rhombohedral LaAlO3 (space group R-3c), Si on Al's site next to Sr on La's site by HSE06 → net spin moment at charge +1 1 Bohr magnetons, net spin moment at charge 0 0 Bohr magnetons
bismuth gallium aluminum selenide BiGa2AlSe6 (space group C2/c, #15), temperature: 300 K by r²SCAN+rVV10 → κL along a in a single 100 nm grain 0.47 W/mK, b-axis κph within one 100 nm crystallite 0.71 W/mK, lattice thermal conductivity along the c axis within a single 100 nm grain 1.2 W/mK
yttrium gold germanide Y8AuGe5 (space group I-4, #82) by r²SCAN → average Bader charge of Y 1.61 e, average Bader charge of Au -2.08 e, average Bader charge of Ge -2.16 e
intermetallic Ba2In6Sn (space group P-3m1, #164) by r²SCAN → optical reflectivity R at 450 nm 64 %, optical reflectivity R at 550 nm 60 %, optical reflectivity R at 633 nm 66 %, optical reflectivity R at 650 nm 67 %
MnGa2O4 (manganese gallate) (space group I-4, #82), temperature: 300 K by r²SCAN+U → κL along a in a single 100 nm grain 7.5 W/mK, b-axis κph within one 100 nm crystallite 7.5 W/mK, lattice thermal conductivity along the c axis within a single 100 nm grain 10 W/mK
L12 TiPd3 (space group Pm-3m) by LDA → average volume per atom 14 Å^3/atom; vs lab value: volume = 13.94 Å³/atom (diffraction)
calcium lead selenide Ca5PbSe6 (space group C2/m, #12) by r²SCAN with spin–orbit coupling → valence-band spin-splitting energy 0.00 meV, α (VB spin splitting) 0.00 eV Å, SOC-induced conduction-band spin splitting 0.00 meV, conduction-band spin-splitting coefficient α 0.00 eV Å
vanadium platinum germanide VPtGe (space group P21/m, #11) by r²SCAN → shear modulus μ 70.7 GPa, elastic modulus 186 GPa, Poisson ratio 0.32, calculated density 11.9 g/cc, bulk modulus under hydrostatic loading 167 GPa, universal anisotropy index (5G_V/GR + KV/KR − 6) 1.0
orthoenstatite-type magnesium metagermanate, O-site vacancy, 8c site (0.03, 0.69, 0.49) by r²SCAN with HSE06 band edges (remark: further charges may be stable) → ε(+2/0) − Ev 2.46 eV, Ec − ε(+2/0) 2.53 eV
silver chromium titanium sulfide Ag2CrTi2S6 (space group C2/m, #12) by r²SCAN → electron occupation of the 4d subshell per silver atom 9.8, centroid of the occupied Ag 4d PDOS (E_VBM = 0) -3.98 eV, electron occupation of the 3d subshell per chromium atom 4.7, centroid of the occupied Cr 3d PDOS (E_VBM = 0) -2.78 eV, electron occupation of the 3d subshell per titanium atom 2.6, centroid of the occupied Ti 3d PDOS (E_VBM = 0) -3.13 eV
barium palladium arsenide BaPdAs2 (space group Cmcm, #63) by r²SCAN with spin–orbit coupling (remark: The undoped crystal's own electrons and holes change the coefficient by 10 μV/K or more up to 10²¹ per cm³ at 300 K, up to 10²¹ at 600 K and up to 10²¹ at 900 K, and the second set's often at heavier doping and lower temperature too. Those values, of which some even have their sign reversed, hang on the overlap, and on giving electrons and holes the same relaxation time. r2SCAN can close a real gap) → intrinsic a-axis conductivity per unit relaxation time (σa/τ) at T = 300 K 290 ×10¹⁸ per Ω m s, intrinsic a-axis conductivity per unit relaxation time (σa/τ) at T = 600 K 300 ×10¹⁸ per Ω m s, intrinsic a-axis conductivity per unit relaxation time (σa/τ) at T = 900 K 300 ×10¹⁸ per Ω m s, ratio of b-axis electrical conductivity to relaxation time at 300 K without doping 77 ×10¹⁸ per Ω m s, ratio of b-axis electrical conductivity to relaxation time at 600 K without doping 77 ×10¹⁸ per Ω m s, ratio of b-axis electrical conductivity to relaxation time at 900 K without doping 77 ×10¹⁸ per Ω m s
yttrium palladium boride YPd2B (space group P6222, #180) by r²SCAN → Y 4d partial density of states at the Fermi level per eV per Y atom 0.41, Pd 4d partial density of states at the Fermi level per eV per Pd atom 0.063, B 2p partial density of states at the Fermi level per eV per B atom 0.16
cubic perovskite strontium stannate, (111)-plane biaxial strain: +3%, cell clamped out of plane by HSE06 (remark: doubtful) → direction-averaged hole mass mh (harmonic mean) 1.034 m0
ordered SrBa0.5Ca0.5MgPAs (space group Cm, #8) by PBEsol → longitudinal wave speed cL in a polycrystal 4.648 km s⁻¹, aggregate shear-wave velocity VS 2.696 km s⁻¹, Debye temperature (elastic) 296.1 K
Mg2ZrIn (space group P4/mmm) by HISS → softest optical mode frequency at q = 0 (negative if unstable) 86.54 1/cm
GdIBr2 (space group C2/m, #12) by rev-vdW-DF2 → enthalpy of formation -1.7 eV atom⁻¹